## MgNiGe₂O₆ in C2/c
r2SCAN+U results
B/G: 1.95
longitudinal wave velocity: 6.85 km s⁻¹
shear wave velocity: 3.78 km s⁻¹
average speed of sound: 4.21 km s⁻¹
Debye characteristic temperature: 567 K
κL,min: 1.6 W/mK

## Rb₄Cd₂PbSn in Amm2
r2SCAN results
calculated E_gap: 0.31 eV

## K2Hg(TeO3)2 in P-1, (11-1) surface
r2SCAN results
surface energy per unit area: 0.21 J/m^2

## CdAl₂O₄ in Imma, constrained to the CdFe₂O₄ lattice
PBEsol results
hole effective mass (harmonic mean over directions): 1.141 m₀
Hill shear modulus: 74.27 GPa
VRH-averaged elastic modulus E: 189.0 GPa
polycrystalline Poisson's ratio ν (Hill average): 0.272
speed of sound (longitudinal, polycrystalline): 7.014 km s⁻¹

## Pr₃Au₃Bi₄ in I-43d, temp. 300 K
r2SCAN+rVV10 results
cubic-to-harmonic force ratio in percent at classical thermal displacements: 20
4ph percentage of the scattering rate of heat-carrying modes: 4
100 × κC/(κP + κC): 9

## Ba2MnTe3 in Pnma
r2SCAN results
cell volume per atom: 37.2 Å3/atom
experiment: volume = 36.36 Å³/atom (diffraction)

## Rb₂LaNb₂O₇Cl in P4/mmm
HSE06 results
calculated Eg^dir: 2.97 eV
calculated Eg (with SOC): 2.89 eV

## Mn₄SiSb₂ in I4/mcm, 121Sb Mössbauer resonance
r2SCAN results
δ(Sb) relative to InSb: 0.14 mm/s
nuclear quadrupole coupling constant of antimony: -4.60 mm/s
main component Vzz of the EFG tensor at Sb: 10.5 ×10²¹ V/m²
(Vxx − Vyy)/Vzz at the Sb site: 0.92

## Mg2SeTe in R3m
WC results
remark: doubtful: it includes the strain energy of another functional's geometry
structural energy difference relative to the P3m1 form: 4.71 meV per atom

## quartz (SiO₂) in P3₂21, Naᵢ–Ga_Si complex
HSE06 results
remark: the host may rearrange around Ga_Si–Na_i(-2); Ga_Si–Na_i(-2) may not be converged; some electrons of Ga_Si–Na_i(-2) may be the host's own
metastable (-/2-) defect level above the top of the valence band: 4.31 eV
metastable (-/2-) defect level below the bottom of the conduction band: 3.47 eV

## CaZnO₂(110) surface in Pna2₁, O-terminated, with Ca and Ca beneath, from the bulk band edges
HSE06 results
surface ionization energy: 4.44 eV

## Y₃O₄Br in Cmcm
r2SCAN results
shear elastic modulus: 39.7 GPa
elastic modulus: 107 GPa
Poisson's ratio: 0.34
density: 4.93 g/cc
bulk modulus of elasticity: 112 GPa
A^U: 2.1

## Ti2CS in P63/mmc, electrons
r2SCAN with spin–orbit coupling results
remark: The undoped crystal's own electrons and holes change the coefficient by 10 μV/K or more up to 10²¹ per cm³ at 300 K, up to 10²¹ at 600 K and up to 10²¹ at 900 K, and the second set's often at heavier doping and lower temperature too. Those values hang on the overlap, and on giving electrons and holes the same relaxation time. r2SCAN can close a real gap
thermoelectric power (TEP) at room temperature with doping of 1e+18 per cubic centimetre: -23 μV K⁻¹
thermoelectric power (TEP) at room temperature with doping of 1e+19 per cubic centimetre: -23 μV K⁻¹
thermoelectric power (TEP) at room temperature with doping of 1e+20 per cubic centimetre: -24 μV K⁻¹
thermoelectric power (TEP) at room temperature with doping of 1e+21 per cubic centimetre: -27 μV K⁻¹

## Li₄Mg₉Ta₂O₁₆ in R-3m
r2SCAN results
magnetic moment: 0.00 μ_B/atom

## 1T-ZrS₂ in P-3m1
HSE06 results
calculated Eg^dir: 2.393 eV

## Ti₂Pd₃Cu in P4mm
r2SCAN results
average interband ε₂ between 800 and 2500 nm: 21

## Y₂Rh₃Ga₅ in Ibam
r2SCAN results
density of states at the Fermi level: 0.37 per eV per atom

## CdZn₂S₃ in Cc, point defect Al_Zn, 4a (0.0, 0.42, 0.0), allowed μi giving the lowest defect ΔHf
r2SCAN with HSE06 band edges results
ΔHf (EF = E_VBM + Eg/2): -0.46 eV

## LiPb₂NpTe₄ in P2/m
r2SCAN+rVV10 results
electron band mass: 0.47 m₀

## SnSiC in Cm
HSE06 results
cell volume per atom: 16.6 Å3/atom

## amorphous silicon lanthanum titanium zirconium oxide (Si₀.₆₅La₀.₁₈Ti₀.₁₁Zr₀.₀₆O₁.₉₁)
r2SCAN+rVV10 results
remark: a learned potential made the glass; this method failed its lab check; its conductivities tend to be low
Allen-Feldman thermal conductivity at 600 K: 0.841 W/mK

## ScTi₃N₄ in Cmmm
PBEsol results
ωln: 35.9 meV
defect-free London length λL: 40 nm
superconducting coherence length in the clean limit: 114 nm
Fermi-surface variation of the superconducting energy gap Δ: 60 %
λ × mean-squared phonon energy: 1132 meV²

## Y₄Ni₂Ga₅ in P2/m
r2SCAN results
unscreened Drude plasma energy: 4.06 eV
lowest unscreened intraband plasma energy over electric-field directions: 3.03 eV
lowest bulk plasmon energy: 14.04 eV
plasmonic quality factor −ε1/ε2 at 633 nm: 0.41
absorptance averaged over the solar spectrum in the opaque limit: 37 %
T_lum (film thickness 10 nm): 30 %

## Ti₃Au₄In in P4/mmm
r2SCAN results
magnetic moment: 0.44 μ_B/atom

## TbGaTeO₆ in P312
r2SCAN results
remark: 4f levels left out
E_hull: 0.0 meV per atom
density: 6.76 g/cc
formation energy with SOC: -2.239 eV per atom

## LaYCo₂Ga₂ in P-3m1
r2SCAN results
magnetic moment: 0.00 μ_B/atom

## Ga₂SiS in I-42d, point defect V_S
DD-RSH-CAM results
remark: further charges may be stable
(2+/0) defect level above the top of the valence band: 0.57 eV
(2+/0) defect level below the bottom of the conduction band: 1.55 eV
(0/2-) defect level above the top of the valence band: 1.27 eV
(0/2-) defect level below the bottom of the conduction band: 0.86 eV

## Ga₂AlTe₃ in C2/m
HSE06 results
calculated E_gap: 1.91 eV

## PdAuGa3 in Immm
r2SCAN results
width of the hyperbolic frequency range: 0.00 eV
average interband ε₂ between 800 and 2500 nm: 55

## Zr₂Ta₂Ru in I4/mmm
r2SCAN results
occupation n_4d per Zr atom: 3.0
centroid of the occupied Zr 4d PDOS (EF = 0): -2.02 eV
occupation n_5d per Ta atom: 4.1
centroid of the occupied Ta 5d PDOS (EF = 0): -1.62 eV
occupation n_4d per Ru atom: 7.4
centroid of the occupied Ru 4d PDOS (EF = 0): -2.41 eV

## CdZnMnTe₃ in Imm2
r2SCAN results
magnetic moment: 0.00 μ_B/atom

## Li₅Mn₃Ti₂O₁₀ in P-1
r2SCAN+U results
formation energy: -2.53 eV per atom